formula; space group; measured; method; remark; result
Cr2(PO4)(P2O7); C2/c, no. 15; -; DFT-HSE06; -; theoretical smallest direct gap 0.49 eV
C3H10Cl2N2; P21/c, no. 14; -; DFT-HSE06; -; "theoretical smallest direct gap 6.46 eV; theoretical band gap including spin-orbit coupling 6.43 eV"
lithium gold fluoride (LiAuF5); P-1, no. 2; -; DFT-HSE06; -; "theoretical smallest direct gap 3.12 eV; theoretical band gap including spin-orbit coupling 2.92 eV; theoretical smallest same-k valence-to-conduction gap with SOC 2.92 eV"
lithium silver protactinium sulfide (LiAgPa2S6); R3, no. 146; -; DFT-HSE06; -; "theoretical smallest direct gap 2.17 eV; theoretical band gap including spin-orbit coupling 1.90 eV; theoretical smallest same-k valence-to-conduction gap with SOC 1.97 eV"
defect chalcopyrite ZnGa2Se4; I-4, no. 82; band gap 2.47 eV (powder, 295 K, diffuse reflectance); DFT-HSE06; -; theoretical smallest direct gap 2.52 eV
thallium lanthanum holmium telluride (Tl3La2HoTe6); C2/m, no. 12; -; DFT-HSE06; 4f levels left out; theoretical smallest direct gap 1.82 eV
lanthanum palladium chromium oxide (LaPdCrO6); P-31c, no. 163; -; DFT-HSE06; -; theoretical smallest direct gap 1.99 eV
calcium molybdenum nitride (CaMoN3); C2/m, no. 12; -; DFT-HSE06; -; theoretical smallest direct gap 1.76 eV